Calculated properties

| Crystal | Space group | Case | experiment | Method | Result |
|---|---|---|---|---|---|
| Cr3FeO12Tb4 | P-1 | element: Tb | - | harmonic phonons (r2SCAN+rVV10, with PBEsol+U's Born charges) | first phonon band gap edge ratio from r2SCAN (upper/lower, 1 when there is no gap) 1.08; E_ZPE (r2SCAN) 66.2 meV atom⁻¹; r2SCAN vibrational entropy at 298 K 376 J/(mol K); isochoric heat capacity at 298 K from r2SCAN harmonic lattice dynamics 382 J/(mol K); average vibrational frequency of Tb (r2SCAN) 137 cm-1; ⟨F⟩_Tb (r²SCAN) 231 N/m |
| Ca3BiO3Cl3 | Pnma | - | - | r2SCAN meta-GGA | entropy of lattice vibrations at 50 K 35 J/(mol K); entropy of lattice vibrations at 100 K 100 J/(mol K); entropy of lattice vibrations at 200 K 212 J/(mol K); entropy of lattice vibrations at 298 K 295 J/(mol K); entropy of lattice vibrations at 600 K 457 J/(mol K); entropy of lattice vibrations at 1000 K 582 J/(mol K) |
| Ag2MgSnTe4 | I-42m | - | - | r2SCAN+rVV10 | entropy of lattice vibrations at 50 K 84.0 J/(mol K); entropy of lattice vibrations at 100 K 173.6 J/(mol K); entropy of lattice vibrations at 200 K 292.8 J/(mol K); entropy of lattice vibrations at 298 K 368.8 J/(mol K); entropy of lattice vibrations at 600 K 505.6 J/(mol K); entropy of lattice vibrations at 1000 K 607.2 J/(mol K) |
| CsF6Ni2 | Fd-3m | - | - | r2SCAN+U | constant-volume heat capacity at 50 K 48.6 J/(mol K); constant-volume heat capacity at 100 K 103.5 J/(mol K); constant-volume heat capacity at 200 K 168.3 J/(mol K); constant-volume heat capacity at 298 K 194.4 J/(mol K); constant-volume heat capacity at 600 K 216.0 J/(mol K); constant-volume heat capacity at 1000 K 221.4 J/(mol K) |
| BCrNb | Pnma | - | - | r2SCAN meta-GGA | E_hull 86 meV atom⁻¹; cohesive energy of the solid 5.85 eV/atom; Fermi-level density of states 0.40 per eV per atom; bare linear specific-heat coefficient γ_b 2.79 mJ/(mol K²); crystal density 7.53 g/cm³ |
| As4HfNi3PdZr2 | Pm | - | - | r2SCAN meta-GGA | E_hull 38 meV atom⁻¹; cohesive energy of the solid 5.14 eV/atom; Fermi-level density of states 0.15 per eV per atom; bare linear specific-heat coefficient γ_b 3.8 mJ/(mol K²); crystal density 8.63 g/cm³; spin-orbit-corrected formation energy per atom -0.844 eV/atom |
| cobalt dioxide (CoO2) | Pnnm | - | - | r2SCAN, quasi-harmonic to first order, at constant pressure, with the electrons' part, if any | heat capacity at constant pressure at 300 K (r2SCAN) 50.7 J/(mol K) |
| ZrTi2PtO | I4/mcm | - | - | PBEsol+DMFT | electronic specific heat coefficient C_el/T 11.670 mJ/(mol K²) |
| CLa6Sn2 | Fm-3m | - | - | r2SCAN meta-GGA | E_hull 12 meV atom⁻¹; cohesive energy of the solid 4.77 eV/atom; Fermi-level density of states 0.71 per eV per atom; bare linear specific-heat coefficient γ_b 15.03 mJ/(mol K²); crystal density 6.65 g/cm³ |
| gallium arsenate (GaAsO4) | C2221 | - | GaAsO4 (P3121): heat capacity 118.26 J/(mol K) (298 K) | PET-OMAD-S (machine-learned potential) | lowest Γ-point phonon frequency excluding acoustic modes (imaginary reported as negative) 61.96 cm-1; average linear thermal expansion coefficient at 300 K 9.096 ppm/°C; Grüneisen coefficient at a temperature of 300 K 0.233; constant-pressure heat capacity at 300 K 108.48 J/(mol K); S(298.15 K) 127.62 J/(mol K) |
| MoN2Ti | Pmmn | - | - | r2SCAN meta-GGA | E_hull 51 meV atom⁻¹; cohesive energy of the solid 6.17 eV/atom; Fermi-level density of states 0.17 per eV per atom; bare linear specific-heat coefficient γ_b 1.60 mJ/(mol K²); crystal density 7.39 g/cm³ |
| Rh3Sm7 | P63mc | - | - | r2SCAN meta-GGA | Fermi-level density of states 0.90 per eV per atom; bare linear specific-heat coefficient γ_b 21.1 mJ/(mol K²); crystal density 8.36 g/cm³; total magnetic moment without the 4f contribution 0.43 μB per formula unit |
| Ba2DyReO6 | Fm-3m | - | - | r2SCAN, quasi-harmonic to first order, at constant pressure, with the electrons' part, if any | heat capacity at constant pressure at 300 K (r2SCAN) 217 J/(mol K) |
| SrLaB12 | P4/mmm | - | - | r2SCAN meta-GGA | E_hull 0.0 meV atom⁻¹; cohesive energy of the solid 6.30 eV/atom; Fermi-level density of states 0.08 per eV per atom; bare linear specific-heat coefficient γ_b 2.5 mJ/(mol K²); crystal density 4.09 g/cm³ |
| SiOS | I-43m | - | - | r2SCAN, quasi-harmonic to first order, at constant pressure, with the electrons' part, if any | heat capacity at constant pressure at 300 K (r2SCAN) 52.8 J/(mol K) |
| B2BaRh3 | P6/mmm | - | - | PBEsol+DMFT | electronic specific heat coefficient C_el/T 4.122 mJ/(mol K²) |
| Mn2Ni3 | C2/m | - | - | PBEsol+DMFT | electronic specific heat coefficient C_el/T 42.560 mJ/(mol K²) |
| AgS2Te | Pmn21 | - | - | r2SCAN+rVV10 | E_hull 54 meV atom⁻¹; cohesive energy of the solid 2.97 eV/atom; Fermi-level density of states 0.17 per eV per atom; bare linear specific-heat coefficient γ_b 1.64 mJ/(mol K²); crystal density 5.19 g/cm³; spin-orbit-corrected formation energy per atom -0.010 eV/atom |
| MgSr12Zn6 | Im-3 | - | - | r2SCAN meta-GGA | E_hull 21 meV atom⁻¹; cohesive energy of the solid 1.80 eV/atom; Fermi-level density of states 0.63 per eV per atom; bare linear specific-heat coefficient γ_b 28.3 mJ/(mol K²); crystal density 3.32 g/cm³ |
| C54 Al2Ru | - | P = 8 GPa | Al2Ru (orthorhombic TiSi2 type, Fddd) at ambient pressure: heat capacity 62.01 J/(mol K) (ceramic, 300 K, laser flash) | DFT-LDA | lowest Γ-point phonon frequency excluding acoustic modes (imaginary reported as negative) 146.7 cm-1; average linear thermal expansion coefficient at 300 K 6.453 ppm/°C; Grüneisen coefficient at a temperature of 300 K 1.597; constant-pressure heat capacity at 300 K 63.39 J/(mol K); S(298.15 K) 60.39 J/(mol K) |
| C4Hf3Mo | Pm-3m | - | - | DFT (PBEsol) | lowest Γ-point phonon frequency excluding acoustic modes (imaginary reported as negative) 154.5 cm-1; average linear thermal expansion coefficient at 300 K 6.880 ppm/°C; Grüneisen coefficient at a temperature of 300 K 2.095; constant-pressure heat capacity at 300 K 154.40 J/(mol K); S(298.15 K) 161.84 J/(mol K) |
| Hf3MoV8 | R3m | - | - | r2SCAN meta-GGA | E_hull 63 meV atom⁻¹; cohesive energy of the solid 5.15 eV/atom; Fermi-level density of states 1.45 per eV per atom; bare linear specific-heat coefficient γ_b 41.0 mJ/(mol K²); crystal density 9.16 g/cm³; spin-orbit-corrected formation energy per atom 0.014 eV/atom |
| BaCo(SO4)2 | R-3 | - | - | harmonic phonons (r2SCAN+U, with PBEsol+U's Born charges) | r2SCAN+U top-to-bottom frequency ratio of the first phonon gap (1 if gapless) 1.03; zero-point vibrational energy (ZPVE) calculated with r2SCAN+U 89.0 meV atom⁻¹; r2SCAN+U vibrational entropy S_vib at 298 K 227 J/(mol K); harmonic isochoric heat capacity at 298 K from r2SCAN with a Hubbard U correction 198 J/(mol K) |
| ZrO2 | P42/nmc | at 20 GPa | ZrO2 (monoclinic, P21/c) at ambient pressure: standard entropy 49.79 J/(mol K) (298.15 K, assuming zero entropy at 0 K, adiabatic calorimetry) | r2SCAN meta-GGA | S(298.15 K) 45.90 J/(mol K) |
| Li2PaSe4Ti | P2/m | - | - | r2SCAN meta-GGA | E_hull 0.0 meV atom⁻¹; cohesive energy of the solid 4.53 eV/atom; Fermi-level density of states 0.04 per eV per atom; bare linear specific-heat coefficient γ_b 0.72 mJ/(mol K²); crystal density 5.88 g/cm³; spin-orbit-corrected formation energy per atom -1.491 eV/atom |
| FePdO4 | I41md | - | - | r2SCAN+U | E_hull 95 meV atom⁻¹; Fermi-level density of states 0.23 per eV per atom; bare linear specific-heat coefficient γ_b 3.30 mJ/(mol K²); crystal density 6.10 g/cm³ |
| Ta5W | Cmmm | - | - | r2SCAN meta-GGA | E_hull 14 meV atom⁻¹; cohesive energy of the solid 7.99 eV/atom; Fermi-level density of states 1.07 per eV per atom; bare linear specific-heat coefficient γ_b 15.06 mJ/(mol K²); crystal density 17.08 g/cm³; spin-orbit-corrected formation energy per atom -0.032 eV/atom |
| NaZn13-type BaCu13 | - | - | Sommerfeld coefficient 27 mJ/(mol K²) (from the low-temperature heat capacity, on a single crystal) | r2SCAN meta-GGA | E_hull 0.0 meV atom⁻¹; cohesive energy of the solid 3.77 eV/atom; Fermi-level density of states 0.33 per eV per atom; bare linear specific-heat coefficient γ_b 10.8 mJ/(mol K²); crystal density 8.19 g/cm³ |
| Zr6CoZn2 | P-62m | - | - | r2SCAN meta-GGA | E_hull 22 meV atom⁻¹; cohesive energy of the solid 4.84 eV/atom; Fermi-level density of states 1.09 per eV per atom; bare linear specific-heat coefficient γ_b 23.13 mJ/(mol K²); crystal density 6.92 g/cm³ |
| AuGa5Sc | P4/mmm | - | - | r2SCAN meta-GGA | E_hull 94 meV atom⁻¹; cohesive energy of the solid 3.39 eV/atom; Fermi-level density of states 0.34 per eV per atom; bare linear specific-heat coefficient γ_b 5.60 mJ/(mol K²); crystal density 7.75 g/cm³; spin-orbit-corrected formation energy per atom -0.307 eV/atom |
| IrPdHf2 | Fm-3m | - | - | PBEsol+DMFT | electronic specific heat coefficient C_el/T 7.340 mJ/(mol K²) |
| Fe2(C2O4)(HPO4)2·2H2O | P-1 | - | - | r2SCAN+U+rVV10 | entropy of lattice vibrations at 50 K 23 J/(mol K); entropy of lattice vibrations at 100 K 83 J/(mol K); entropy of lattice vibrations at 200 K 221 J/(mol K); entropy of lattice vibrations at 298 K 346 J/(mol K); entropy of lattice vibrations at 600 K 645 J/(mol K); entropy of lattice vibrations at 1000 K 915 J/(mol K) |